Computed values

Nb2MnPd (P4/mmm) was studied in DFT-r2SCAN, where its permittivity at 633 nm (ε1) equals -5.9 and its permittivity at 633 nm (ε2) equals 31.
FeNi(001) surface (C2/m) (top layer Ni, then Fe) was studied in DFT-r2SCAN, where its surface energy equals 2.50 J/m².
BaPdCl6 (R-3m) was studied in HSE06+D3, where its volume equals 25.8 Å³ per atom.
Within DFT-r2SCAN, CaRu2P2 (I4/mmm) (on the lattice of CaCo2P2) is found to have a lowest optical phonon at the zone centre (negative if imaginary) of 163.2 cm⁻¹.
Within r2SCAN with HSE06 band edges, Cr on Y's site in hexagonal Y2O2S (P-3m1) (in the growth that favours it most) is found to have a formation energy with Fermi level at valence band top (charge +3) of 1.28 eV, a formation energy with Fermi level at valence band top (charge +1) of 0.61 eV, a formation energy with Fermi level at valence band top (charge 0) of 2.10 eV, a formation energy with Fermi level at valence band top (charge -1) of 4.07 eV and a formation energy with Fermi level at valence band top (charge -2) of 8.06 eV.
SrNi2Zn3 (Cmcm) was studied in DFT-r2SCAN (remark: metallic, and in good metals electrons carry most of the heat), where its bulk over shear modulus equals 2.71, its longitudinal sound speed equals 4.32 km/s, its transverse sound speed equals 2.15 km/s, its mean sound speed equals 2.41 km/s, its Debye temperature equals 280 K and its minimum lattice thermal conductivity equals 0.73 W/(m K).
Within DFT-r2SCAN, α-IrSn4 (T/K = 300) is found to have a frequency below which heat is carried in 100 nm grains (50%) of 42 cm-1 and a frequency below which heat is carried in 100 nm grains (90%) of 104 cm-1.
Within HSE06+SOC, In0.125Al0.25Ga0.625Sb/GaSb on InAs(001) is found to have an electron barrier from the first layer into the second of -0.173 eV, a hole barrier from the first layer into the second of -0.056 eV, a calculated first layer's gap of 0.838 eV and a calculated second layer's gap of 0.610 eV.
Within r2SCAN+rVV10 with dielectric-dependent hybrid r2SCAN band edges, cubic AlP (110) covered by cubic GaAs (110) is found to have a valence offset (film less substrate) of 1.22 eV.
TlBa2Cu2AmO7 (Pmm2) was studied in DFT-r2SCAN, where its states at Fermi level with spin-orbit coupling equals 0.29 per eV per atom.
Ca2AuSn2 (C2/m) was studied in DFT-r2SCAN, where its mean Bader charge (Ca) equals 1.39 e, its mean Bader charge (Au) equals -1.30 e and its mean Bader charge (Sn) equals -0.74 e.
Within DFT-r2SCAN, Zr5TaSi4 (P4/m) is found to have a mean on site force constant (Zr) of 190 N/m, a mean on site force constant (Ta) of 179 N/m and a mean on site force constant (Si) of 179 N/m.
The (100) surface of CrSnO4 (I-4m2) (3.8 Å film) was studied in DFT-r2SCAN, where its surface energy equals 0.81 J/m².
NbNiRhCu (I-4m2) was studied in DFT-r2SCAN, where its quadrupole coupling size (Ni) equals 2.34 MHz, its highest NQR line (Ni) equals 1.17 MHz, its field gradient Vzz (Rh) equals 0.99 ×10²¹ V/m², its field gradient's asymmetry (Rh) equals 0.00, its field gradient Vzz (Cu) equals -3.26 ×10²¹ V/m² and its field gradient's asymmetry (Cu) equals 0.00.
Within DFT-r2SCAN, Ba2LaAuO4(O2) (Pc) is found to have a density of 7.00 g/cm³, an energy above competing phases of 42 meV/atom and a cohesive energy of 5.08 eV/atom.
Within r2SCAN and r2SCAN+rVV10, ordered Sr0.75Ca0.25S (Cmmm) is found to have a static dielectric constant of 10.6.
LiIn2CrCl6 (Fm-3m) was studied in r2SCAN+U, where its energy above hull equals 38 meV/atom and its density equals 3.52 g/cm³.
Co5Ni2Ga (Amm2) was studied in DFT-r2SCAN, where its field gradient Vzz (Ga) equals 0.91 ×10²¹ V/m², its field gradient's asymmetry (Ga) equals 0.04, its quadrupole coupling size (Ga) equals 3.77 MHz and its highest NQR line (Ga) equals 1.88 MHz.
CaO3 (Aea2) was studied in r2SCAN+rVV10, where its calculated band gap equals 2.96 eV.
Within r2SCAN+rVV10 shifted to the HSE06 gap, Cs5P2Br2 (Cmce) is found to have a refractive index at long wavelengths of 2.01, an electronic permittivity of 4.05, a refractive index at 589 nm of 2.23, a birefringence at long wavelengths of 0.157, a birefringence at 589 nm of 0.313 and an onset of direct absorption at 1 per μm of 2.33 eV.
Sr2Au4In3Ge (P-4m2) was studied in DFT-r2SCAN, where its states at Fermi level with spin-orbit coupling equals 0.41 per eV per atom.
SrPbTi2O6 (Amm2) was studied in DFT-r2SCAN, where its nearest neighbours (Ti–O) equals 1.79 Å, its nearest neighbours (Pb–O) equals 2.48 Å and its nearest neighbours (Sr–O) equals 2.67 Å.
Within r2SCAN with HSE06 band edges, Nb on Ti's site in Cs3LiTi7O16 (P1) (site 1a at 0.28 0.4 0.37) is found to have an emission width at 300 K (hole capture at charge 0) of 0.66 eV.
Zr on Nd's site in Sr2NdTaO6 (P21/c) (in the growth that favours it most) was studied in r2SCAN with HSE06 band edges (remark: further charges may be stable), where its formation energy with Fermi level at valence band top (charge +1) equals -3.83 eV, its formation energy with Fermi level at valence band top (charge -1) equals 6.37 eV and its formation energy with Fermi level at valence band top (charge -2) equals 12.29 eV.
Th3AlC3 (P4/mmm) was studied in DFT-r2SCAN, where its states at Fermi level with spin-orbit coupling equals 0.35 per eV per atom.
Electron carriers in LaInTe2 (Amm2) was studied in HSE06+SOC, where its highest power factor over relaxation time (300 K) equals 12 ×10¹⁰ W/(m K² s), its highest power factor over relaxation time (600 K) equals 30 ×10¹⁰ W/(m K² s) and its highest power factor over relaxation time (900 K) equals 58 ×10¹⁰ W/(m K² s).
RbNbSe3 (Cmc21) was studied in SOGGA11 (remark: doubtful: it relaxed to a cell whose proportions differ from the given one's by over 8%; without LO-TO splitting), where its highest zone-center phonon frequency equals 320 cm⁻¹.
Within r2SCAN+rVV10, Y3HfSb4 (P2/c) is found to have a resistivity times mean free path along worst axis of 28.6 ×10⁻¹⁶ Ω m².
Within r2SCAN+SOC, Ce(SO4)2·4H2O (Fddd) (remark: The undoped crystal's own electrons and holes change the coefficient by 10 μV/K or more up to 10¹⁸ per cm³ at 900 K, and the second set's often at heavier doping and lower temperature too. Those values hang on the gap, and on giving electrons and holes the same relaxation time. r2SCAN usually makes a gap too narrow. HSE06 gives these bands a gap of 2.56 eV; The holes are so heavy that they may hop rather than move in bands, which the calculation assumes) is found to have a undoped conductivity over relaxation time (a, 900 K) of 0.0020 ×10¹⁸ per Ω m s and a undoped conductivity over relaxation time (b, 900 K) of 0.0013 ×10¹⁸ per Ω m s.
TiCu3 (Pm-3m) was studied in DFT-PBEsol, where its net magnetic moment equals 0.23 μB per atom.
When Er3Al5O12 (Ia-3d) is measured, a = 11.971 Å (102 K, diffraction). Within DFT-r2SCAN, erbium aluminum garnet (Er3Al5O12) is found to have a lattice constant a of 11.934 Å.
La3Zn2In3 (Cmcm) was studied in DFT-r2SCAN, where its plasma frequency equals 1.63 eV, its rms Fermi velocity equals 2.74 ×10⁵ m/s, its resistivity times mean free path equals 55.1 ×10⁻¹⁶ Ω m², its lowest plasma frequency equals 1.47 eV, its highest plasma frequency equals 1.76 eV and its resistivity times mean free path along best axis equals 46.9 ×10⁻¹⁶ Ω m².